Calculated properties

At the DFT-HSE06 level, monoclinic NPSr2Zn (P21/m, No. 11) shows a computed smallest direct gap of 1.94 eV and a computed band gap with SOC of 1.68 eV.

According to DFT-HSE06, monoclinic C6H12O6 (P21, No. 4) has a computed smallest direct gap of 7.47 eV and a computed band gap with SOC of 7.33 eV.

According to DFT-HSE06, orthorhombic IrO5Sr2 (Pnma, No. 62) has a computed smallest direct gap of 2.00 eV.

At the DFT-HSE06 level, half-Heusler AsCoTi shows a computed smallest direct gap of 2.70 eV and a computed band gap with SOC of 1.74 eV.

According to DFT-HSE06, tetragonal HgSe4SnTl2 (I-42m, No. 121) has a computed smallest direct gap of 1.13 eV. Measurements on HgSe4SnTl2 (I-42m) find a band gap of 1.26 eV.

According to DFT-HSE06, calcite-type BInO3 has a computed smallest direct gap of 5.19 eV and a computed band gap with SOC of 4.70 eV. As measured, it has a band gap of 5.4 eV (powder).

At the DFT-HSE06 level, Cs3Sr2F7 (I4/mmm) shows a computed smallest direct gap of 7.90 eV and a computed band gap with SOC of 7.87 eV.

At the r²SCAN+U level, orthorhombic Cr2Mg3O7 (Cmc21, No. 36) shows a computed smallest direct gap of 0.93 eV.

According to DFT-r2SCAN, orthorhombic F6Pb2RbTl (Amm2, No. 38) has a computed smallest direct gap of 4.03 eV and a computed band gap with SOC of 3.33 eV.

According to DFT-HSE06, tetragonal K2N4PV (I-4, No. 82) has a computed smallest direct gap of 2.67 eV and a computed band gap with SOC of 2.48 eV.

At the DFT-HSE06 level, monoclinic CaIrO6Sr2 (P21/c, No. 14) shows a computed smallest direct gap of 1.96 eV.

At the DFT-HSE06 level, Pd3As2S8 (P-3m1) shows a computed smallest direct gap of 2.14 eV and a computed band gap with SOC of 2.00 eV.

According to DFT-HSE06, tetragonal Ge2HfO6 (P42/mnm, No. 136) has a computed smallest direct gap of 4.37 eV.

At the r²SCAN+rVV10 level, Hf2TiSe6 (C2/m) shows a computed smallest direct gap of 0.22 eV and a computed band gap with SOC of 0.00 eV.

According to DFT-r2SCAN, Zn3BeO4 (I-42m) has a computed smallest direct gap of 2.13 eV.

At the DFT-HSE06 level, tetragonal F7IXe (I4/m, No. 87) shows a computed smallest direct gap of 5.07 eV, a computed band gap with SOC of 4.80 eV and a computed minimum vertical band gap in the presence of SOC of 4.88 eV.

According to DFT-HSE06, orthorhombic AcN4Rb2Re (Pmn21, No. 31) has a computed smallest direct gap of 3.01 eV, a computed band gap with SOC of 2.99 eV and a computed minimum vertical band gap in the presence of SOC of 2.99 eV.

According to DFT-HSE06, Nd2Tc2O7 (Fd-3m) (remark: 4f levels left out) has a computed smallest direct gap of 2.97 eV.

According to DFT-HSE06, rhombohedral FrNi2Se3 (R-3m, No. 166) has a computed smallest direct gap of 1.06 eV, a computed band gap with SOC of 0.97 eV and a computed minimum vertical band gap in the presence of SOC of 1.01 eV.

At the DFT-HSE06 level, beta-ClNZr shows a computed smallest direct gap of 3.18 eV and a computed band gap with SOC of 2.73 eV. Measurements on it find a smallest direct gap of 3.4 eV (at an unstated temperature, by optical absorption) and a band gap of 3.0 eV.

According to DFT-HSE06, Zn2SnSiN4 (Pc) has a computed smallest direct gap of 3.03 eV, a computed band gap with SOC of 2.93 eV, a crystallographic density Dx of 5.87 g/cm³ and a formation energy ΔEcp relative to the most competing phases of 24 meV per atom.

At the DFT-r2SCAN level, monoclinic Ba2F7In (P21/c, No. 14) shows a computed smallest direct gap of 6.11 eV.

According to DFT-r2SCAN, Ba3B6O11F2 (P21) has a computed smallest direct gap of 5.94 eV.

According to DFT-HSE06, monoclinic KCoPO4·H2O (Pc, No. 7) has a computed smallest direct gap of 4.85 eV.

According to DFT-HSE06, monoclinic Bi4HgS6Se (C2/m, No. 12) has a computed smallest direct gap of 1.50 eV, a computed band gap with SOC of 0.76 eV and a computed minimum vertical band gap in the presence of SOC of 0.76 eV.

At the DFT-HSE06 level, RaCoO3 (P63/mmc) shows a computed smallest direct gap of 2.79 eV and a computed band gap with SOC of 2.66 eV.

At the DFT-HSE06 level, rhombohedral BeN4P2 (R-3, No. 148) shows a computed smallest direct gap of 5.88 eV and a computed band gap with SOC of 5.59 eV.

At the DFT-HSE06 level, tetragonal At4MgRb2 (I4/mmm, No. 139) shows a computed smallest direct gap of 2.92 eV, a computed band gap with SOC of 1.90 eV and a computed minimum vertical band gap in the presence of SOC of 2.05 eV.

According to DFT-HSE06, cubic Mg4N2Te (Fd-3m, No. 227) has a computed smallest direct gap of 3.22 eV and a computed band gap with SOC of 3.09 eV.

According to r²SCAN+rVV10, tetragonal PuSe4Tl (P4/nbm, No. 125) has a computed smallest direct gap of 0.29 eV and a computed band gap with SOC of 0.10 eV.

At the DFT-HSE06 level, Li4InTcO6 (C2) shows a computed smallest direct gap of 1.58 eV.

According to DFT-HSE06, MgScInS4 (Imma) has a computed smallest direct gap of 1.70 eV and a computed band gap with SOC of 1.67 eV.